YbGeF7 in P21, monoclinic was studied in DFT (r2SCAN), where its conduction-band density-of-states effective mass equals 21 m_e, its effective density of states at the conduction band edge at 300 K equals 2.4e+21 cm^-3, its E(next same-spin CB) − E(lowest CB) equals 0.00 eV, its energy of the opposite-spin conduction band minimum above the CBM equals 4.61 eV, its m*_DOS,h equals 29 m_e and its effective density of states at the valence band edge at 300 K equals 3.9e+21 cm^-3.
Ti2Ni2Zn3(0001) in R-3m, rhombohedral (12.4 Å film) was studied in hybrid DFT (HSE06), where its work function equals 4.31 eV.
Within r2SCAN+U, MgNiPdO4 in Imma, orthorhombic (at 600 K) is found to have a lattice contribution to the thermal conductivity of 15 W/m·K, a lattice thermal conductivity κl in the absence of isotopic disorder of 15 W/m·K, a lattice thermal conductivity κL for 100 nm grains of 8.0 W/m·K, a thermal diffusivity due to phonons of 4.3 mm²/s, an isochoric volumetric heat capacity of 3.51 MJ/(m³ K) and a heat-capacity-weighted relative anharmonic linewidth (% of phonon frequency) of 1.7.
CuBS2 in Pca21, orthorhombic was studied in hybrid DFT (HSE06), where its calculated smallest valence-to-conduction band separation at the same k-point equals 3.10 eV. In experiments on CuBS2 (I-42d), the band gap is 3.61 eV (powder, UV-Vis diffuse reflectance).